First-principles data

[r²SCAN+rVV10] Rb2TlMg2Br7 (space group I4/mmm, tetragonal): energy above hull = 27 meV/atom, cohesive energy = 3.17 eV/atom, density = 4.34 g/cm³, formation energy with spin-orbit coupling = -1.652 eV/atom
[r²SCAN shifted to the HSE06 gap] germanium(IV) oxide (space group Fddd, orthorhombic): refractive index at long wavelengths = 1.57, electronic permittivity = 2.47, refractive index at 589 nm = 1.59, birefringence at long wavelengths = 0.017, birefringence at 589 nm = 0.017, Abbe number = 51; vs observed: GeO2 (P42/mnm): electronic permittivity 4.1 (in the basal plane); GeO2 (hexagonal, P3121): size of the birefringence 0.04; GeO2 (quartz, P3121): refractive index 1.735
[DFT-r2SCAN] Ba2HoReO6 (space group Fm-3m, cubic): interband ε2 (3 eV) = 0.12, interband ε2 (5 eV) = 5.0
[DFT-r2SCAN] In6WO12 (space group R-3, rhombohedral): lattice constant a = 9.518 Å, lattice constant c = 8.950 Å, density = 7.554 g/cm³, mean distance to the nearest neighbour = 2.020 Å, shortest distance from W to its first shell of neighbours = 1.926 Å, longest distance from W to its first shell of neighbours = 1.926 Å; vs observed: a = 9.48, c = 8.941 Å (rhombohedral, powder, X-ray diffraction)
[DFT-r2SCAN] La2Pd4GeP3 (space group P4mm, tetragonal): elastic constant (C11) = 194 GPa, elastic constant (C12) = 77.0 GPa, elastic constant (C13) = 101 GPa, elastic constant (C33) = 196 GPa, elastic constant (C44) = 69.7 GPa, elastic constant (C66) = 42.5 GPa
[DFT-r2SCAN] Sr3Al2N4 (space group Pnna), (101) surface, ending in Sr over Sr and N: outer atoms move out from slab middle (Sr) = -0.23 Å
[rVV10] NbW3S8 (space group R-3m) (remark: doubtful: the cell and its end members may not have kept one structure): energy of mixing from NbS2 and WS2 in the R-3m structure = -6.576 meV/atom
[r²SCAN+rVV10] K3TlTh2S6 (space group C2/m): hole mass (at 5° from c) = 0.81 m_e, hole mass (along b) = 1.4 m_e, hole mass (at 5° from the normal to the bc plane) = 11 m_e
[DFT-r2SCAN] LaRhF6 (space group R-3), (01-12) surface, ending in F over 2 F: surface energy = 0.54 J/m2
[DFT-HSE06] AgInAl4Te8 (space group C2): electronic permittivity = 7.49, refractive index = 2.74, birefringence = 0.018, reflectance below the gap = 0.216, electronic polarisability = 72.9 Å³ per formula unit
[DFT-r2SCAN] Li5SbS4Cl2 (space group Amm2, orthorhombic): mean Bader basin volume (Li) = 3.8 Å³, mean Bader basin volume (Sb) = 18.4 Å³, mean Bader basin volume (S) = 33.9 Å³, mean Bader basin volume (Cl) = 33.5 Å³
[MACE-MPA-0 (machine-learned potential)] Sc2CuAl3 (space group R-3m, rhombohedral): formation energy = -0.50 eV/atom
[DFT-r2SCAN] SrBi2B4O10 (space group P-1, triclinic): mean longitudinal polar phonon = 52 meV
[r²SCAN shifted to the HSE06 gap] Ca6AlN5 (space group P63/mcm, hexagonal): refractive index at long wavelengths = 2.20, electronic permittivity = 4.82, refractive index at 589 nm = 2.46, birefringence at long wavelengths = 0.034, birefringence at 589 nm = 0.165, onset of direct absorption at 1 per μm = 2.11 eV
[DFT-r2SCAN] Pr3CoGe2 (space group Pnma): states at the Fermi level = 0.48 per eV per atom
[DFT-r2SCAN] In4AsP3 (space group P-43m, cubic), XPS P 2p signal, reference: CoP, in space group 62: binding energy from the valence band top = 127.68 eV, binding energy shift = -1.82 eV, initial state part of the shift = -2.09 eV, screening part of the shift = 0.28 eV
[r²SCAN+U] ZnMnO3 (space group R-3): volume = 9.8 Å³/atom
[DFT-r2SCAN] sodium hafnate (space group C2/m, monoclinic), (001) surface plane: surface energy = 1.06 J/m2
[DFT-r2SCAN] CsRb2Au7 (space group Amm2, orthorhombic): computed band gap = 0.00 eV
[r²SCAN+D3(BJ)] HAlS2 (space group Pmn21, orthorhombic) (remark: doubtful): reflectance at 589 nm = 16.68 %, refractive index at 589 nm = 2.381, extinction coefficient at 589 nm = 0.000
[r²SCAN+rVV10] Ba2MnInTe5 (space group Cmc21): sizes of spin moments (with spin-orbit coupling, Mn) = 4.23 μB, net spin moment (with spin-orbit coupling) = 4.09 μB per formula unit
[r²SCAN shifted to the HSE06 gap] LaSbO4 (space group P21/c): refractive index at long wavelengths = 1.89, electronic permittivity = 3.55, refractive index at 589 nm = 1.91, birefringence at long wavelengths = 0.035, birefringence at 589 nm = 0.036, Abbe number = 44
[r²SCAN+D3(BJ)] C10H34N4Na2O22P4 (space group P-1, triclinic): lattice constant b = 6.614 Å, lattice constant c = 15.40 Å, density = 1.849 g/cm³, mean distance to the nearest neighbour = 1.150 Å; vs observed: a = 6.666, b = 6.676, c = 15.571 Å (193 K, X-ray diffraction, on the paper's own axes)
[DFT-r2SCAN] Ag4In2Ga5 (space group Immm, orthorhombic): volume = 19.3 Å³/atom